| formula | space group | system | expt. | theory | remark | result |
|---|---|---|---|---|---|---|
| MoZrTa2P4 | Pmm2 | - | - | HSE06 | - | theoretical band gap 0.00 eV |
| In2AgLiI4 | P2/m | - | - | r²SCAN+rVV10 | - | mean atomic volume 33.5 Å³/atom |
| C12H10N4 | P21/c | - | - | r²SCAN+rVV10 | - | me* along a 4.9 mₑ; electron effective mass along c 48 mₑ |
| Yb3Pd2Ga9 | Immm | - | - | r2SCAN | - | ε″ (interband, 3 eV) 16; ε″ (interband, 5 eV) 7.6 |
| Hf3Ca2O8 | C2/m | - | - | r2SCAN | - | wavenumber of the highest-lying longitudinal polar phonon 674 cm⁻¹ |
| Pd2Rb3KH4 | Amm2 | -2.4% strain applied along the [010] axis | - | MACE-MPA-0 (machine-learned potential) | - | mean atomic volume 23.0 Å³/atom |
| AuHgRbSe2 | P2/c | - | - | r²SCAN+rVV10 | - | energy above the ground-state hull 25 meV atom⁻¹; cohesive energy 2.75 eV per atom; density 7.12 g/cm^3; ΔEf with SOC -0.581 eV per atom |
| GaZr4PN2 | P-6m2 | - | - | r2SCAN | - | average Bader charge of Zr 1.67 e; average Bader charge of Ga -1.16 e; average Bader charge of P -1.61 e; average Bader charge of N -1.97 e |
| Zr2Gd2O7 pyrochlore | - | - | - | r²SCAN shifted to the HSE06 gap | - | lowest photon energy with direct absorption coefficient α_dir ≥ 10 μm⁻¹ 5.93 eV; direct optical absorption coefficient α at λ = 589 nm 0.00 per μm; photovoltaic efficiency limit of a 0.5 μm film from direct optical transitions 0.0 % |
| Rb2AlH2F3 | Cmmm | - | - | r2SCAN | - | electron effective mass 1.40 mₑ |
| BiZn2O6P | Pnma | - | - | r2SCAN | - | root-mean-square displacement of phosphorus atoms along a at 298 K 0.074 angstrom; root-mean-square displacement of phosphorus atoms along b at 298 K 0.069 angstrom; u_rms,∥c(P, 298 K) 0.073 angstrom; root-mean-square displacement of oxygen atoms along a at 298 K 0.107 angstrom; root-mean-square displacement of oxygen atoms along b at 298 K 0.100 angstrom; u_rms,∥c(O, 298 K) 0.095 angstrom |
| LuCdSn2 | P4/nmm | - | - | PET-OMAD-S (machine-learned potential) | - | mean atomic volume 23.4 Å³/atom |
| NiGd | Cmcm | - | volume = 20.66 Å³/atom (diffraction) | r2SCAN | - | mean atomic volume 20.4 Å³/atom |
| Co2VNbSi2 | Pm | - | - | r2SCAN | - | Bader volume averaged over Nb sites 13.3 Å³; Bader volume averaged over V sites 10.1 Å³; Bader volume averaged over Co sites 14.2 Å³; Bader volume averaged over Si sites 15.6 Å³ |
| RhScSb | F-43m | - | - | r2SCAN | - | rigidity modulus 48.3 GPa; Young modulus 128 GPa; Poisson's ratio σ 0.33; density 7.21 g/cm^3; bulk modulus −V(∂P/∂V) 123 GPa; Ranganathan–Ostoja-Starzewski anisotropy index 0.05 |
| BeMn3Se4 | R3m | - | - | SOGGA | not the ground state | net magnetization 1.86 Bohr magnetons per atom |
| Ti3O | R-3c | - | - | r²SCAN+D3(BJ)-ATM | - | density of electronic states g(E) within roughly 0.4 eV on either side of the Fermi level 0.664 states/eV per atom |
| CeSe4Cl6 | P-1 | - | - | r²SCAN+rVV10 shifted to the HSE06 gap | - | theoretical excess of the optical onset over the energy gap 0.21 eV; lowest photon energy with direct absorption coefficient α_dir ≥ 10 μm⁻¹ 2.39 eV; direct optical absorption coefficient α at λ = 589 nm 0.00 per μm; photovoltaic efficiency limit of a 0.5 μm film from direct optical transitions 14.1 % |
| AgInTe2 | I-42d | interstitial In, in the growth that favours it most | - | r²SCAN+rVV10 with HSE06 band edges | - | formation energy E_f of the defect with charge +1 for a Fermi level at the top of the valence band 1.05 eV; formation energy E_f of the defect with charge 0 for a Fermi level at the top of the valence band 2.03 eV; formation energy E_f of the defect with charge -1 for a Fermi level at the top of the valence band 3.25 eV |
| BaZn2Bi2 | P-3m1 | - | - | r2SCAN | - | density of electronic states g(E) within roughly 0.2 eV on either side of the Fermi level 0.063 states/eV per atom |
| K2AlBr5 | I4mm | - | - | r²SCAN+rVV10 shifted to the HSE06 gap | - | lowest photon energy with direct absorption coefficient α_dir ≥ 1 μm⁻¹ 4.74 eV; theoretical excess of the optical onset over the energy gap 0.26 eV; lowest photon energy with direct absorption coefficient α_dir ≥ 10 μm⁻¹ 5.77 eV; direct optical absorption coefficient α at λ = 589 nm 0.00 per μm; photovoltaic efficiency limit of a 0.5 μm film from direct optical transitions 0.0 % |
| C3H4AgN3 | Pna21 | - | - | r²SCAN and r²SCAN+rVV10 | - | static dielectric constant κ 4.0 |
| InCdCu2Ag2Sc2 | P-4m2 | - | - | r²SCAN+SOC | - | theoretical band gap 0.00 eV |
| AgPtBa4 | C2/c | - | - | r²SCAN+rVV10 | - | magnetization 0.017 T; spin polarisation at the Fermi level 5 % |